At the PBEsol+DMFT level, the Ta<sub>5</sub>Co (100) surface (C2/m, no. 12) (d<sub>slab</sub> = 9.6 Å) shows an electronic heat capacity coefficient γ of 22.524 mJ/(mol K²).
According to PBEsol+DMFT, Co<sub>3</sub>Si<sub>2</sub> (R-3m, no. 166) has an electronic heat capacity coefficient γ of 22.180 mJ/(mol K²).
According to r2SCAN+rVV10, amorphous Hf oxynitride with 46% N (remark: a learned potential made the glass) has a vibrational entropy at 300 K of 2.53 k_B per atom and a zero-point energy of 67.4 meV/atom.
According to PBEsol+DMFT, Pt2Co3Ni2Al7 (P2/m) (+3% shear strain between [010] and [100]) has an electronic heat capacity coefficient γ of 31.37 mJ/(mol K²).
According to PBEsol+DMFT, 1T-palladium diselenide (PdSe2) (shear strain of +3.6% between the [0001] and [1-100] directions) has an electronic heat capacity coefficient γ of 3.051 mJ/(mol K²).
According to r2SCAN, harmonic, at constant volume, HfZrTiSi<sub>4</sub>SbSe (Amm2, no. 38) has a harmonic heat capacity at 298 K by r2SCAN of 201.6 J/(mol K).
At the DFT-r2SCAN level, Mg<sub>6</sub>AlS<sub>8</sub> (Fm-3m, no. 225) shows an energy above hull of 86 meV/atom, a cohesive energy of 3.97 eV/atom, a states at Fermi level of 0.54 per eV per atom, an unenhanced Sommerfeld coefficient of 18.9 mJ/(mol K²) and a density of 2.59 g/cm³.
At the DFT-r2SCAN level, Ti<sub>2</sub>MoSn (Cmcm, no. 63) shows an energy above hull of 0.0 meV/atom, a cohesive energy of 4.94 eV/atom, a states at Fermi level of 0.34 per eV per atom, an unenhanced Sommerfeld coefficient of 3.20 mJ/(mol K²), a density of 7.52 g/cm³ and a formation energy with spin-orbit coupling of -0.371 eV/atom.
At the DFT-r2SCAN level, filled beta-Mn-type Mo<sub>3</sub>Rh<sub>2</sub>N shows an energy above hull of 25 meV/atom, a cohesive energy of 5.71 eV/atom, a states at Fermi level of 0.97 per eV per atom, an unenhanced Sommerfeld coefficient of 13.68 mJ/(mol K²) and a density of 10.79 g/cm³.
According to r2SCAN+rVV10, harmonic, KBaPdTaO<sub>6</sub> (F-43m, no. 216) has a ratio of the lowest phonon gap's upper edge to its lower (1 if there is no gap) by r2SCAN of 1.23, a zero-point energy by r2SCAN of 60.4 meV per atom and a vibrational entropy at 298 K by r2SCAN of 210 J/(mol K).
At the DFT-r2SCAN level, LaHf<sub>2</sub>Ir<sub>2</sub> (I4/mmm, no. 139) shows an energy above hull of 0.0 meV/atom, a cohesive energy of 7.08 eV/atom, a states at Fermi level of 0.84 per eV per atom, an unenhanced Sommerfeld coefficient of 9.90 mJ/(mol K²), a density of 13.04 g/cm³ and a formation energy with spin-orbit coupling of -0.910 eV/atom.
According to DFT-r2SCAN, Mn2Co2IrPdAl2 (P-4m2) has an energy above hull of 27 meV/atom, a cohesive energy of 4.85 eV/atom, a states at Fermi level of 0.29 per eV per atom, an unenhanced Sommerfeld coefficient of 5.36 mJ/(mol K²), a density of 9.32 g/cm³ and a formation energy with spin-orbit coupling of -0.562 eV/atom.
According to DFT-r2SCAN, Y<sub>2</sub>RuRh<sub>3</sub>Si<sub>4</sub> (P-4m2, no. 115) has an energy above hull of 2 meV/atom, a cohesive energy of 6.10 eV/atom, a states at Fermi level of 0.37 per eV per atom, an unenhanced Sommerfeld coefficient of 8.7 mJ/(mol K²) and a density of 7.11 g/cm³.
At the DFT-r2SCAN level, Mn<sub>2</sub>ZnIn (P4/mmm, no. 123) shows an energy above hull of 31 meV/atom, a cohesive energy of 2.63 eV/atom, a states at Fermi level of 0.40 per eV per atom, an unenhanced Sommerfeld coefficient of 3.80 mJ/(mol K²) and a density of 7.34 g/cm³.
According to DFT-r2SCAN, infinite-layer SrCuO<sub>2</sub> (P4/mmm, no. 123) has a vibrational entropy (50 K) of 4.8 J/(mol K), a vibrational entropy (100 K) of 22.8 J/(mol K), a vibrational entropy (200 K) of 63.2 J/(mol K), a vibrational entropy (298 K) of 95.2 J/(mol K), a vibrational entropy (600 K) of 159.2 J/(mol K) and a vibrational entropy (1000 K) of 208.8 J/(mol K).
At the DFT-r2SCAN level, BeCd<sub>2</sub>S<sub>2</sub>Se (I-4m2, no. 119) shows a lowest optical phonon at the zone centre (negative if imaginary) of 38.42 cm⁻¹, a mean linear thermal expansion coefficient at 300 K of 6.110 10⁻⁶/K, a mean Grüneisen parameter at 300 K of 0.724, a heat capacity at constant pressure at 300 K of 135.30 J/(mol K) and an entropy at 298.15 K of 192.06 J/(mol K).
At the DFT-r2SCAN level, ScZr<sub>2</sub>Ti<sub>2</sub> (P4/mbm, no. 127) shows an energy above hull of 92 meV/atom, a cohesive energy of 4.87 eV/atom, a states at Fermi level of 1.20 per eV per atom, an unenhanced Sommerfeld coefficient of 14.15 mJ/(mol K²) and a density of 5.03 g/cm³.
According to PBEsol+DMFT, iron monosulfide (FeS) (P4/nmm, no. 129) has an electronic heat capacity coefficient γ of 3.122 mJ/(mol K²). Experiment gives it a Sommerfeld coefficient of 3.8 mJ/(mol K²) (from 0.4 to 15 K, from the heat capacity, on crystals).
According to PBEsol+DMFT, ZrMoS<sub>4</sub> (Cm, no. 8) has an electronic heat capacity coefficient γ of 11.574 mJ/(mol K²).
According to PBEsol+DMFT, MgZrIrCo (F-43m, no. 216) has an electronic heat capacity coefficient γ of 2.800 mJ/(mol K²).
According to PBEsol+DMFT, the Ti<sub>2</sub>Nb<sub>2</sub>CN<sub>3</sub> (110) surface (P4mm, no. 99) (d<sub>slab</sub> = 6.5 Å) has an electronic heat capacity coefficient γ of 7.104 mJ/(mol K²).
According to DFT-r2SCAN, Pd5Cu2Al (Pbam) has an energy above hull of 8 meV/atom, a cohesive energy of 4.39 eV/atom, a states at Fermi level of 0.25 per eV per atom, an unenhanced Sommerfeld coefficient of 4.64 mJ/(mol K²) and a density of 10.28 g/cm³.
According to DFT-r2SCAN, Ag<sub>4</sub>HfF<sub>10</sub> (I4/m, no. 87) has an energy above hull of 45 meV/atom, a cohesive energy of 3.95 eV/atom, a states at Fermi level of 0.38 per eV per atom, an unenhanced Sommerfeld coefficient of 13.5 mJ/(mol K²), a density of 6.63 g/cm³ and a formation energy with spin-orbit coupling of -2.174 eV/atom.
At the DFT-PBEsol level, Ba3SSe2 (P-3m1) shows a heat capacity at constant pressure at 300 K of 148.56 J/(mol K), an entropy at 298.15 K of 262.44 J/(mol K), a long-wavelength refractive index (mean over directions) of 2.312 and a birefringence (extraordinary less ordinary index) of -0.002.
According to DFT-r2SCAN, Sc<sub>4</sub>PdCu<sub>3</sub> (P4/mmm, no. 123) has an energy above hull of 3 meV/atom, a cohesive energy of 4.41 eV/atom, a states at Fermi level of 0.68 per eV per atom, an unenhanced Sommerfeld coefficient of 12.72 mJ/(mol K²) and a density of 5.76 g/cm³.
At the DFT-r2SCAN level, BaRu<sub>4</sub>Ge<sub>4</sub> (I4/m, no. 87) shows an energy above hull of 78 meV/atom, a cohesive energy of 5.09 eV/atom, a states at Fermi level of 0.31 per eV per atom, an unenhanced Sommerfeld coefficient of 6.57 mJ/(mol K²) and a density of 8.35 g/cm³.
At the PBEsol+DMFT level, the La<sub>6</sub>Co<sub>2</sub>N (110) surface (C2/m, no. 12) (d<sub>slab</sub> = 3.7 Å) shows an electronic heat capacity coefficient γ of 23.013 mJ/(mol K²).
According to DFT-r2SCAN, La<sub>2</sub>ZnIn (Fm-3m, no. 225) has an energy above hull of 32 meV/atom, a cohesive energy of 3.41 eV/atom, a states at Fermi level of 0.79 per eV per atom, an unenhanced Sommerfeld coefficient of 7.48 mJ/(mol K²) and a density of 6.50 g/cm³.
According to r2SCAN+rVV10, glassy Ti–Nb–Pb–O (28.5 at.% Ti, 3 at.% Nb, 2 at.% Pb and 66.5 at.% O) (remark: a learned potential made the glass) has a vibrational entropy at 300 K of 2.16 k_B per atom and a zero-point energy of 72.8 meV/atom.
At the r2SCAN, harmonic level, Sc<sub>4</sub>AlN<sub>3</sub> (P6<sub>3</sub>/mmc, no. 194) shows a vibrational entropy at 298 K by r2SCAN of 143.2 J/(mol K), a highest phonon at Γ without the LO shift by r2SCAN of 602 cm⁻¹, a most imaginary phonon (negative, or 0 if there is none) by r2SCAN of 0 cm⁻¹, a lowest optical phonon at Γ (negative if imaginary) by r2SCAN of 56 cm⁻¹, a mean phonon frequency by r2SCAN of 339 cm⁻¹ and a zero-point energy by r2SCAN of 63.1 meV per atom.
According to DFT-r2SCAN, La<sub>3</sub>Pt<sub>2</sub>Cu<sub>2</sub>Ge<sub>4</sub> (Immm, no. 71) has an energy above hull of 95 meV/atom, a cohesive energy of 5.06 eV/atom, a states at Fermi level of 0.66 per eV per atom, an unenhanced Sommerfeld coefficient of 17.1 mJ/(mol K²), a density of 8.88 g/cm³ and a formation energy with spin-orbit coupling of -0.829 eV/atom.
According to PBEsol+DMFT, rock-salt columbium carbide (NbC) has an electronic heat capacity coefficient γ of 1.774 mJ/(mol K²). As measured, NbC (Fm-3m) has a Sommerfeld coefficient of 3 mJ/(mol K²) (from the normal state's heat capacity, on a pressed powder).